The electron affinity of tantalum is 32 kJ/mol.

Cobalt has an electron affinity of 64 kJ/mol.